First-principles data

* chalcopyrite BeSiP₂: r2SCAN (remark: signs depend on the cell's orientation) d14 coefficient for second-harmonic generation 20.1 pm/V
* triclinic C₁₆H₂₀Cl₂CuN₄O₁₀ (space group #2): r2SCAN+rVV10 depth of the opposite-spin VBM below the overall VBM 0.60 eV, fully spin-polarised energy range at the bottom of the conduction band 1.69 eV
* orthorhombic ZnCuRuSc (space group #47): r2SCAN interband ε_2 at 0.5 eV 41, interband ε_2 at 0.75 eV 46, interband ε_2 at 1 eV 50, interband ε_2 at 1.25 eV 40, interband ε_2 at 1.5 eV 30, interband ε_2 at 2 eV 29
* triclinic InAlLi₂SeS₃ (space group #1): optB88-vdW (remark: doubtful) harmonic mean of the directional hole effective masses 0.732 m₀
* InSb-I, +3% equibiaxial strain in (001): r2SCAN (remark: without LO-TO splitting) highest-frequency Γ mode without LO–TO splitting 168 cm^-1 [lab value: unstrained InSb (zinc blende, F-43m): highest zone-centre phonon = 180 cm⁻¹ (Raman spectroscopy)]
* cubic Cd₃Nb (space group #221): r2SCAN modulus of elasticity in shear 52.9 GPa, elastic modulus 136 GPa, Poisson ratio 0.28, volumetric mass density 9.16 g cm⁻³, incompressibility K 105 GPa, universal anisotropy factor A_U 0.48
* Ca4Ti3SnSi4O20 (space group P-1): r2SCAN cell volume per atom 12 Å³ per atom
* orthorhombic RhBaSb₂ (space group #63): r2SCAN+rVV10 Fermi-level density of states 0.43 per eV per atom
* orthorhombic ScOCl (space group #59), 2D sheet, N = 2 layers: HSE06+D3 mean nearest-neighbour (NN) spacing 2.219 angstrom, out-of-plane distance between the outermost atoms 13.91 angstrom, mean interlayer distance 8.394 angstrom
* Ca2[B3O4(OH)4]Cl (space group P21/c): r2SCAN splitting of the top two valence bands 0.00 eV
* tetragonal AlCoFe₆ (space group #123): r2SCAN net magnetic moment μ 2.2 μB/atom
* MnRh5Cu2 (space group I4/mmm): r2SCAN incompressibility 217 GPa